Simulation summary

At the DFT (PBEsol) level, Ni2Pt5Co in I4/mmm, tetragonal shows a mean atomic volume of 14 Å³/atom.
According to r2SCAN meta-GGA, Al4Au3RuLa2 in P-4m2, tetragonal has a mean atomic volume of 20 Å³/atom.
At the r2SCAN+rVV10 level, C7H6S5 in P-1, triclinic shows a mean atomic volume of 13 Å³/atom. In experiments on it, the volume is 13.97 Å³/atom (291 K, diffraction).
According to r2SCAN+D3(BJ), Ti3S2Se2Te2 in P3m1, trigonal has a mean atomic volume of 23 Å³/atom.
According to SevenNet-l3i5 (machine-learned potential), Rb2CuAuCl2Br4 in I4/mmm (at 1.5 GPa) has a mean atomic volume of 29 Å³/atom.
At the r2SCAN meta-GGA level, Mo3MgS4 in P-1, triclinic shows a mean atomic volume of 18 Å³/atom.
At the BEEF-vdW level, Al3Ni3Co2 in Amm2, orthorhombic (under an applied pressure of 10 GPa) shows a mean atomic volume of 11 Å³/atom.
At the r2SCAN+rVV10 level, C6H16Cl2N4O10 in P21/c, monoclinic shows a mean atomic volume of 9 Å³/atom. Experimentally, it has a volume of 9.38 Å³/atom (293 K, diffraction).
According to r2SCAN meta-GGA, SnGa4In3 in Pmmn, orthorhombic has a mean atomic volume of 23 Å³/atom.
At the vdW-DF-cx level, Fe5B2 in C2/c, monoclinic shows a mean atomic volume of 9 Å³/atom.
According to DFT (PBEsol), MoRaF6 in R-3m, rhombohedral has a mean atomic volume of 15 Å³/atom.
At the HSE06 hybrid DFT level, Au3AsS4 in Pmn21 shows a mean atomic volume of 27 Å³/atom.
According to r2SCAN meta-GGA, In2Cu3NiHf2 in P3m1, trigonal has a mean atomic volume of 16 Å³/atom.
According to r2SCAN meta-GGA, Sc4AuCBi in Cmcm, orthorhombic has a mean atomic volume of 21 Å³/atom.
At the r2SCAN meta-GGA level, Fe17Tm2C3 in R-3m, rhombohedral shows a mean atomic volume of 12 Å³/atom.
At the r2SCAN meta-GGA level, VTiLiSe4 in Cm, monoclinic shows a mean atomic volume of 21 Å³/atom.